Simulation summary

Compound; Space group; Case; Method; Volume [A^3/atom]; observed
B2 ScAl; -; -2.4% isotropic strain within the (001) plane; DFT-PBEsol; 18.5; -
MgGa2Te4; No. 82; -; r²SCAN+rVV10; 31.9; -
Pb4TeSe3; Pm-3m; -; GFN1-xTB (tight binding); 27.2; -
KCuCl2; No. 140; -; DFT (r2SCAN); 26.1; -
MnP-type NiSi; Pnma; -; r²SCAN+rVV10; 11.8; volume = 12.10 Å³/atom (diffraction)
D022 NbAl3; -; -; DFT-PBEsol; 15.7; -
ZrNbB4; No. 191; -; DFT (r2SCAN); 9.7; -
Al2O3; No. 164; -; r²SCAN+rVV10; 9.4; Al2O3 (R-3c): volume = 8.48 Å³/atom (diffraction)
CoF3; No. 141; -; r²SCAN+U; 16.3; CoF3 (R-3c): volume = 12.09 Å³/atom (diffraction)
Si5Sn; R32; -; PET-MAD-S 1.6 (machine-learned potential); 17.6; -
ZnO; F-43m; -2.4% uniaxial strain along [110]; DFT (r2SCAN); 11.7; unstrained ZnO (P63mc): volume = 11.80 Å³/atom (diffraction)
cubic CsCdCl3; -; +1% isotropic strain within the (001) plane; PET-OMAD-S+D3(BJ) (machine-learned potential); 27.6; unstrained CsCdCl3 (Pm-3m): volume = 28.12 Å³/atom (diffraction)
ZnNiO2; R-3m; -; CHGNet 0.3.0 (machine-learned potential); 9.8; -
Ba2MgTeO6; Fm-3m; -; hybrid DFT (HSE06); 13.4; -
Ca3NSb; Pm-3m; -; DFT-PBE; 23.2; volume = 22.87 Å³/atom (diffraction)
Cs2ThF6; No. 139; -; hybrid DFT (HSE06); 33.7; -